Simulation summary

1. CaSe$_{4}$Br$_{6}$ in P$\bar{1}$: r2SCAN+rVV10 distance to the next valence band 0.10 eV
2. CoGe(BO$_{3}$)$_{2}$ in R$\bar{3}$: r2SCAN+U (remark: without LO-TO splitting) highest zone-center phonon frequency 1248 cm⁻¹
3. Pb$_{5}$Bi$_{2}$Po$_{2}$S$_{6}$ in P$\bar{3}$m1: r2SCAN+rVV10 mean Bader charge (Pb) 1.06 e, mean Bader charge (Bi) 0.82 e, mean Bader charge (Po) -0.33 e, mean Bader charge (S) -1.04 e
4. La$_{2}$NiSn$_{4}$ intermetallic in Amm2: r2SCAN density of states within about 0.2 eV of the Fermi level 0.436 states/eV per atom
5. a-Hf$_{0.54}$Ti$_{0.22}$Nb$_{0.13}$Al$_{0.11}$O$_{2.01}$: r2SCAN with HSE06's shift (remark: a learned potential made the glass) theoretical Tauc gap 4.335 eV, refractive index at 633 nm 2.133
6. K$_{3}$TeO$_{3}$F$_{3}$ in R3, +3% equibiaxial strain in (0001): HSE06+BSE binding energy of the lowest direct exciton 2.634 eV, energy of the lowest bright exciton 2.989 eV
7. Bi2PdO4 in I4cm: r2SCAN nearest neighbours (Pd–O) 2.02 Å, nearest neighbours (Bi–O) 2.20 Å
8. Cu6GeMoS8 in P63mc: r2SCAN (remark: without LO-TO splitting) highest zone-center phonon frequency 443 cm⁻¹
9. La$_{4}$Al$_{4}$SeS in C2/m: HISS volume 26 Å³ per atom
10. titanium molybdenum chromium carbide Ti$_{2}$Mo$_{3}$CrC$_{6}$ in P$\bar{6}$m2: r2SCAN net magnetic moment 0.0 μB per atom
11. V$_{5}$Cr$_{4}$Rh intermetallic in P4/mmm: r2SCAN states at the Fermi level per eV per atom of its element (V 3d) 0.84, states at the Fermi level per eV per atom of its element (Cr 3d) 0.43, states at the Fermi level per eV per atom of its element (Rh 4d) 0.45
12. Ti$_{2}$Cr$_{2}$CN$_{3}$ in Cmm2, +0.5% uniaxial strain parallel to [001]: MACE-MPA-0 (machine-learned potential) volume 9 Å³ per atom
13. Mg4IrSn in P-1: r2SCAN elastic constant (C11) 83.8 GPa, elastic constant (C12) 25.3 GPa, elastic constant (C13) 24.0 GPa, elastic constant (C22) 57.7 GPa, elastic constant (C23) 34.0 GPa, elastic constant (C33) 82.7 GPa
14. gallium selenide Ga$_{2}$Se$_{5}$ in C2/m: r2SCAN+rVV10 energy above hull 33 meV/atom, cohesive energy 3.26 eV/atom, density 5.10 g/cm³
15. rubidium lithium molybdate in P31c, +0.5% equibiaxial strain in (0001): HSE06+BSE binding energy of the lowest direct exciton 3.203 eV, energy of the lowest bright exciton 4.183 eV, refractive index at 589 nm with excitons 1.718
16. samarium beryllium chromium sulfide Sm$_{3}$BeCrS$_{7}$ in P6$_{3}$: r2SCAN rms displacement at 298 K (S, c) 0.084 Å, rms displacement at 298 K (S, perpendicular to c) 0.088 Å
17. TlCd(NO$_{2}$)$_{3}$ in R3, point defect Cl$_\text{O}$, on the 9b lattice site at 0.0, 0.77, 0.29: r2SCAN with HSE06 band edges transition level above valence band (+1/0) 1.09 eV, transition level below conduction band (+1/0) 2.76 eV, transition level above valence band (0/-1) 2.13 eV, transition level below conduction band (0/-1) 1.72 eV
18. rubidium sodium thallium antimonide RbNaTlSb in R3m: r2SCAN+rVV10 quadrupole coupling size (Na) 4.49 MHz, highest NQR line (Na) 2.24 MHz, field gradient Vzz (Tl) -0.29 ×10²¹ V/m², field gradient's asymmetry (Tl) 0.00, field gradient Vzz (Sb) -5.04 ×10²¹ V/m², field gradient's asymmetry (Sb) 0.00
19. α-PbO2-type germania: r2SCAN+D3(BJ)-ATM volume 9 Å³ per atom [experiment: GeO2 (P42/mnm): volume 9.23 Å³/atom (diffraction)]
20. LuOH in R$\bar{3}$m: r2SCAN mean electron effective mass 0.72 electron masses
21. Ir$_{3}$Sn$_{7}$ intermetallic in Im$\bar{3}$m, temperature: 300 K: r2SCAN median free path (heat carriers) 47 nm, median speed (heat carriers) 2.3 km/s, median lifetime (heat carriers) 13 ps
22. thallium cerium bismuth sulfide Tl$_{3}$Ce$_{2}$BiS$_{6}$ in C2/m: r2SCAN+rVV10 mean Bader basin volume (Tl) 30.5 Å³, mean Bader basin volume (Ce) 20.5 Å³, mean Bader basin volume (Bi) 22.2 Å³, mean Bader basin volume (S) 29.6 Å³
23. rubidium tetrachlorozincate in Pnma: r2SCAN+rVV10 and r2SCAN strongest infrared line 297 cm-1, strongest infrared line's intensity 118 km/mol, total infrared intensity 657 km/mol, highest polar longitudinal frequency 328 cm-1
24. MgPd$_{2}$ intermetallic in C2/m: r2SCAN elastic constant (C11) 188 GPa, elastic constant (C12) 116 GPa, elastic constant (C13) 77.9 GPa, elastic constant (C22) 176 GPa, elastic constant (C23) 94.7 GPa, elastic constant (C33) 217 GPa
25. Zr$_{6}$C$_{2}$NSe$_{3}$ in C2/m: r2SCAN nearest neighbours (Zr–C) 2.32 Å, nearest neighbours (Zr–N) 2.33 Å, nearest neighbours (Zr–Se) 2.81 Å
26. Ca$_{2}$GeS$_{4}$ in Pnma, temperature: 600 K: r2SCAN+rVV10 lattice thermal conductivity 2.0 W/(m K), isotopically pure lattice thermal conductivity 2.0 W/(m K), lattice thermal conductivity in 100 nm grains 1.6 W/(m K), lattice thermal diffusivity 1.2 mm²/s, isochoric heat capacity 1.61 MJ/(m³ K), heat capacity weighted anharmonic linewidth percent of frequency 3.6
27. cesium gold bromide Cs$_{2}$AuBr$_{7}$ in I4/mmm: r2SCAN+rVV10 hole mass (in the ab plane) 1.1 m_e, hole mass (along c) 0.48 m_e
28. Ca$_{2}$Ag$_{3}$In$_{2}$ intermetallic in C2/m: r2SCAN plasma frequency 4.33 eV, rms Fermi velocity 5.86 ×10⁵ m/s, resistivity times mean free path 17.1 ×10⁻¹⁶ Ω m², lowest plasma frequency 2.93 eV, highest plasma frequency 5.59 eV, resistivity times mean free path along best axis 11.1 ×10⁻¹⁶ Ω m²
29. thallium copper nickel fluoride Tl$_{2}$Cu$_{2}$NiF$_{6}$ in C2/m: r2SCAN+U distance to the next valence band of its spin 0.00 eV
30. junction between Ge0.5625Si0.4375 and Ge0.9375Si0.0625 on Ge0.9375Si0.0625(001): HSE06 with spin–orbit coupling electron barrier from the first layer into the second 0.267 eV, hole barrier from the first layer into the second -0.225 eV, theoretical first layer's gap 0.740 eV, theoretical second layer's gap 0.783 eV
31. HfS3 in P21/m, Hf and S on each other's sites, charge: 0: r2SCAN+rVV10 (remark: ends as another defect, in which an exchanged atom lies far from the site that it was given) energy to exchange two nearby atoms 4.37 eV
32. calcium lanthanum platinum boride CaLaPt$_{8}$B$_{2}$ in P6/mmm: r2SCAN states at the Fermi level per eV per atom of its element (Ca 3d) 0.089, states at the Fermi level per eV per atom of its element (La 5d) 0.12, states at the Fermi level per eV per atom of its element (La 4f) 0.027, states at the Fermi level per eV per atom of its element (Pt 5d) 0.30, states at the Fermi level per eV per atom of its element (B 2p) 0.13